- Li7AlTa2O10 (space group P-1): r²SCAN electron self-trapping energy 0.92 eV, electron polaron level below the CBM 2.33 eV, Ta-site electron polaron level below the conduction band edge 2.33 eV
- RhTlTe2 (space group #164): r²SCAN lowest principal value of ρe-ph at room temperature from the r2SCAN functional 56.31 micro-ohm cm, r2SCAN electrical resistivity anisotropy ratio (max/min) 1.55, Ziman resistivity ρe-ph at T = 77 K (r²SCAN) 13.51 micro-ohm cm, temperature coefficient of the phonon-limited resistivity at room temperature in r2SCAN 0.34 % per K, τ_Drude(300 K) 12.2 fs, unscreened plasma frequency ωp from the r²SCAN functional 2.51 eV
- Sc2MgIn (space group Fm-3m): r²SCAN volume per atom 22.3 Å^3/atom
- GaNbGe (space group #63): r²SCAN mass per unit volume 8.00 g/cm³, energy relative to competing phases 13 meV atom⁻¹, atomisation energy per atom 4.74 eV/atom, DOS at the Fermi level 0.24 per eV per atom
- CaAs2O6 (space group P-31m): r2SCAN+rVV10 net spin moment 0.00 μ_B/atom
- Al2PN (space group #115): GGA-PBEsol density of states N(E) averaged over approximately EF ± 0.4 eV 0.146 states/eV per atom, modulus of rigidity (Hill average) 59.73 GPa, Young's modulus E in the Hill approximation 154.5 GPa, ω_max(Γ) of the simulation cell 531.6 1/cm, mixing energy relative to AlP and AlN in the F-43m structure 274.0 meV atom⁻¹, Poisson's ratio (Voigt–Reuss–Hill average) 0.293
- Na2Lu2FeO5 (space group P1): r2SCAN+U net spin moment 0.00 μ_B/atom
- rocksalt-derived NbMg2N3 (space group #12): r²SCAN mass per unit volume 4.88 g/cm³, energy relative to competing phases 18 meV atom⁻¹, atomisation energy per atom 5.26 eV/atom
- CsNb3S6 (space group P-31m): r²SCAN plasma energy (minimum over polarisation directions) 0.25 eV, solar absorption efficiency of a flat surface 61 %, principal plasma energy ratio ħω_p,mid/ħω_p,max 1, 555 nm reflectivity 24 %, plasmonic FOM (−Re ε/Im ε) at 555 nm 0.00
- HfCs2F6 (space group #164): r²SCAN volume per atom 19.5 Å^3/atom; vs observed: volume 19.65 Å³/atom (diffraction)
- AuLi2Ge (space group #216): phonons alone in PBEsol, at 300 K electron MFP at room temperature 9.2 nm
- Al3GaN4 (space group #121), biaxial ε∥ = -4.5%, (100) plane: GGA-PBEsol (remark: doubtful) conduction-band effective mass 0.38 m_e
- SnS2 (space group #227): r2SCAN+rVV10 theoretical VBM–CBM gap 1.46 eV; vs observed: SnS2 (P-3m1): band gap 2.2 eV (n-type)
- Zn3HgSe4 (space group #215): HSE theoretical VBM–CBM gap 1.61 eV
- Tl2Mg4CaGe (space group #123): r²SCAN mass per unit volume 5.18 g/cm³, energy relative to competing phases 43 meV atom⁻¹, atomisation energy per atom 2.38 eV/atom, DOS at the Fermi level 0.34 per eV per atom
- BiIn, (100)-oriented film, about 12 Å thick, with antimony in place of the outermost bismuth: GGA-PBEsol work function Φ 4.33 eV
- NaScS2O8 (space group #143): r2SCAN+rVV10 volume per atom 14.6 Å^3/atom
- CrAlO3 (space group #148): r2SCAN+rVV10 mass per unit volume 4.67 g/cm³, energy relative to competing phases 17 meV atom⁻¹, atomisation energy per atom 6.12 eV/atom
- Ga2RuNb (space group #119), at the lattice parameters of NbRuAl2: GGA-PBE density of states N(E) averaged over approximately EF ± 0.2 eV 0.559 states/eV per atom, mean magnitude of the group velocity on the Fermi surface 3.623 10⁵ m/s
- Lu2RhSn6 (space group Cmmm): r²SCAN net spin moment 0.00 μ_B/atom
- 1T-PdTe2, at 1 GPa: GGA-PBEsol density of states N(E) averaged over approximately EF ± 0.2 eV 0.478 states/eV per atom, mean magnitude of the group velocity on the Fermi surface 6.817 10⁵ m/s, modulus of rigidity (Hill average) 33.28 GPa, Young's modulus E in the Hill approximation 87.12 GPa, c11 135.8 GPa, c12 58.40 GPa
- K2ThC6Sb2 (space group P-3m1): r²SCAN net spin moment 0.00 μ_B/atom
- AgTi2 (space group #139), biaxial ε∥ = +1.5%, (001) plane: GGA-PBEsol volume per atom 16.7 Å^3/atom
- Al2LaGe2 (space group #164), compare: elements: BEEF-vdW DFT formation energy E_form (BEEF-vdW) -0.441 eV/atom, Bayesian error estimate for the energy of formation (BEEF-vdW) 0.134 eV/atom